Q: What does r2SCAN with HSE06's shift give for amorphous 41Al2O3-29.9Li2O-29.1SiO2 (mol%) (remark: a learned potential made the glass)?
A: The calculated Tauc gap is 5.836 eV and the optical constant n at 633 nm is 1.595.

Task: estimate the DFT (r2SCAN) result for orthorhombic BaCu3Rh2 (Cmcm, No. 63).
Answer: DOS(E_F) 0.48 per eV per atom

Task: estimate the DFT (r2SCAN) result for the (103) tetragonal Ge2HoRh2 surface (I4/mmm, No. 139) (terminated by Rh over Ge).
Answer: isotropic part of the surface stress tensor (positive for tension) 0.0 N/m

Q: What does G0W0@r2SCAN give for orthorhombic C2CaO6Sr (Pmc21, No. 26)?
A: The calculated QP gap at the G0W0 level is 8.37 eV.

Q: What does DFT (r2SCAN) give for vanadium dioxide(B) (C2/m, No. 12)?
A: The T_Curie is 378 K, the T_MF is 560 K, the Weiss temperature θ_W is 525 K and the bandwidth of the spin-wave dispersion is 561 meV.
Experimentally, VO2 (P42/mnm) has a Curie-Weiss temperature of -629 K (fit above the metal-insulator transition).

Task: estimate the r2SCAN+D3(BJ) result for triclinic CH6N3O4Re (P-1, No. 2).
Answer: onset energy of strong light absorption (abs. coeff. 10/μm) 4.608 eV, 589 nm reflectivity 10.02 %, real refractive index (589 nm) 1.926, k (589 nm) 0.000, real refractive index (193 nm) 2.115 and k (193 nm) 0.525

Q: What does r2SCAN with HSE06 band edges give for a V_S center in tetragonal Al2CS (P-4m2, No. 115) (growth conditions giving the lowest defect formation energy) (remark: further charges may be stable)?
A: The formation energy with the Fermi level at midgap is 1.05 eV.

Q: What does DFT (r2SCAN) give for MnAu3 (I4/mmm)?
A: The formation energy from the elements is -0.22 eV/atom.

Q: What does DFT-PBEsol give for WMoRuPt (Pmmm) (remark: without LO-TO splitting)?
A: The maximum zone-center phonon frequency (no LO-TO splitting) is 211 cm^-1.

Q: What does M06-SX give for La2YTl3Se6 (C2/m)?
A: The calculated band gap E_g is 2.14 eV.

Task: estimate the hybrid DFT (HSE06) result for the Mg_Al–V_O pair in alpha-alumina (R-3c, No. 167).
Answer: association energy for p-type limit, E_F = E_v (positive means attraction) 0.27 eV, association energy for E_F = E_v + E_g/2 (positive means attraction) 0.79 eV, association energy for n-type limit, E_F = E_c (positive means attraction) -0.25 eV and association energy for neutral defects (positive means attraction) 4.15 eV

Task: estimate the HSE06@PBE result for tetragonal ordered Ga0.25Al0.75N (I-42m, No. 121).
Answer: calculated minimum direct energy gap 4.670 eV
Experiment gives Ga0.25Al0.75N (alloy, wurtzite, P63mc) a band gap of 5.25 eV (film, 300 K, deep-UV photoluminescence).

Q: What does DFT (r2SCAN) give for monoclinic Co4Zr5 (C2/m, No. 12)?
A: The volume per atom is 17.1 Å³ per atom.

Task: estimate the DFT-PBEsol result for tetragonal Cu2LaZn2 (I4/mmm, No. 139) ((110) plane strained biaxially by +3%).
Answer: frequency of the lowest Γ-point optical mode (negative values denote imaginary frequencies) 89.34 cm^-1

Q: What does DFT (r2SCAN) give for trigonal AsO6SrTa (P312, No. 149)?
A: The principal EFG component V_zz at the O site is 8.60 ×10²¹ V/m², the quadrupole asymmetry parameter for oxygen is 0.25, the absolute value of the nuclear quadrupole coupling constant of oxygen is 5.32 MHz and the highest NQR transition frequency for O is 1.58 MHz.

Q: What does r2SCAN+rVV10 give for CsK3Te2 (Pmc21)?
A: The principal EFG component V_zz at the Cs site is 5.84 ×10²¹ V/m², the quadrupole asymmetry parameter for cesium is 0.08, the absolute value of the nuclear quadrupole coupling constant of cesium is 0.484 MHz and the highest NQR transition frequency for Cs is 0.104 MHz.